Computed values

Q: What does HSE give for C14H18N2O in P-1?
A: The calculated band gap is 3.70 eV.

Task: estimate the HSEsol+SOC result for In2SnF4 in I4/mmm (on the lattice of In2PbF4) (remark: doubtful: a control may not isolate what it is meant to, or may not be quite as described).
Answer: calculated band gap 1.80 eV

Q: What does r²SCAN give for YPdSn3 in Cmmm?
A: The calculated band gap is 0.00 eV.

Q: What does HSE give for AgGaGe2AsP3 in P1?
A: The calculated band gap is 0.91 eV.

Task: estimate the r²SCAN result for Fe8GeTe7 in P4mm.
Answer: calculated band gap 0.00 eV

Task: estimate the HSE result for Na2PbNpBr8 in P2/m.
Answer: calculated band gap 1.71 eV

Task: estimate the HSE result for BIBO (bismuth triborate).
Answer: calculated band gap 5.42 eV
In experiments on it, the band gap is 4.55 eV (single crystal).

Task: estimate the HSE result for La4Cu2WO8Se2 in Ccce.
Answer: calculated band gap 2.00 eV

Task: estimate the HSE result for Y2CuAuO4 in P-6m2.
Answer: calculated band gap 3.69 eV

Task: estimate the GW (G0W0 from r²SCAN) result for double perovskite Ba2MnMoO6 in Fm-3m.
Answer: calculated band gap 2.04 eV

Task: estimate the N12-SX result for AgNCO in Cmcm.
Answer: calculated band gap 2.99 eV
Measurements on it find an optical gap of 4.0 eV (optical).

Task: estimate the HSE result for Ba2Ta2O7 in Cmcm.
Answer: calculated band gap 4.42 eV

Q: What does GGA-PBEsol give for CuGaSnSe4 in I-4 (+2% biaxial strain in the (001) plane)?
A: The calculated band gap is 0.39 eV.
When unstrained CuGaSnSe4 (tetragonal) is measured, the band gap is 1.42 eV.

Q: What does r²SCAN give for a (010)-oriented Ag2HgSnS3Te surface in Cm (16.3 Å film)?
A: The calculated band gap is 0.93 eV.

Q: What does HSE give for CuFeO in P4/nmm?
A: The calculated band gap is 0.00 eV.

Task: estimate the HSE result for sibirskite (CaBO2(OH)).
Answer: calculated band gap 6.85 eV

Task: estimate the r²SCAN+rVV10 result for NpSe2S in P2_1/m.
Answer: calculated band gap 0.11 eV

Task: estimate the HSE result for sodium tetrasulfide in I-42d.
Answer: calculated band gap 3.09 eV

Q: What does HSE give for Mg6SeS5 in P-62m?
A: The calculated band gap is 4.20 eV.

Q: What does r²SCAN give for Sr2RhPtGa4 in Amm2?
A: The calculated band gap is 0.00 eV.

Task: estimate the HSE result for C12H8CuN10 in P21/c.
Answer: calculated band gap 4.00 eV

Task: estimate the LC-ωPBE result for CaZrN2 in R-3m (at 3 GPa).
Answer: calculated band gap 6.27 eV

Task: estimate the r²SCAN+U result for CsFe3V2O10 in R3.
Answer: calculated band gap 2.31 eV

Q: What does LMBJ give for 2H-tungsten diselenide (at 3 GPa)?
A: The calculated band gap is 0.98 eV.
In experiments on WSe2 (2H, P63/mmc) at ambient pressure, the band gap is 1.2 eV.

Task: estimate the HSE result for LaPbO2Br in I4mm (+1% biaxial strain in the (001) plane).
Answer: calculated band gap 3.82 eV

Task: estimate the HSE result for KHoS2 in R-3m (remark: 4f levels left out).
Answer: calculated band gap 3.23 eV

Task: estimate the DFT-LDA result for PbCd2SeTe2 in P3m1.
Answer: calculated band gap 0.00 eV

Task: estimate the HISS result for Al7P4Sb3 in R3m.
Answer: calculated band gap 1.03 eV

Task: estimate the HSE result for YMo5 in P4/mmm (on the lattice of ScMo5).
Answer: calculated band gap 0.00 eV

Task: estimate the HSE result for Zr2Te3SeCl4 in Cm (+4.5% shear strain between [100] and [010]) (remark: doubtful: two programs disagree under PBEsol).
Answer: calculated band gap 1.74 eV

Task: estimate the r²SCAN+rVV10 result for Sr4CaTe5 in I4/m.
Answer: calculated band gap 2.04 eV

Task: estimate the HSE result for NiIrAsO6 in P-31c.
Answer: calculated band gap 0.47 eV